Computed values

Experimentally, YPtSb (F-43m) has a volume of 23.05 Å³/atom (diffraction). When yttrium platinum antimonide (YPtSb) in F$\bar{4}$3m is calculated with PET-OMAD-S (machine-learned potential), the V/N is 23.2 Å3/atom.

We ran r²SCAN on Fe1 Ga1 Mn3 S6 in C2 and found that its maximum on-site magnetic moment is 4.07 μB, its μ$_{0M}$ is 0.00 T and its energy of the lowest non-ferromagnetic order relative to the ferromagnetic state is -265 meV per magnetic atom.

When Ba2 O9 V3 in P2$_{1}$ is calculated with r²SCAN, the maximum on-site magnetic moment is 0.69 μB, the μ$_{0M}$ is 0.00 T and the energy of the lowest non-ferromagnetic order relative to the ferromagnetic state is -3 meV per magnetic atom.

When disodium hexabromoplatinate (Na$_{2}$PtBr$_{6}$) in P$\bar{3}$1m is calculated with r²SCAN, the density is 4.69 g/cm^3, the decomposition energy (negative if stable) is 118 meV atom⁻¹ and the cohesion energy is 2.67 eV per atom.

We ran r²SCAN on half-Heusler ScPtSb and found that its V/N is 21.4 Å3/atom.

When Ac2ThO4Br2 in I4/mmm is calculated with r2SCAN+rVV10, the modulus of rigidity is 42 GPa and the Young's modulus is 103 GPa.

We ran PET-OMAD-S (machine-learned potential) on Ag1 Al1 Cu1 in F$\bar{4}$3m (remark: without LO-TO splitting) and found that its maximum zone-center phonon frequency (no LO-TO splitting) is 243 cm-1.

As measured, Mn2V2O7 (C2/m) has a volume of 12.85 Å³/atom (diffraction). We ran r2SCAN+U+rVV10 on beta-Mn2V2O7 in C2/m and found that its V/N is 12.5 Å3/atom.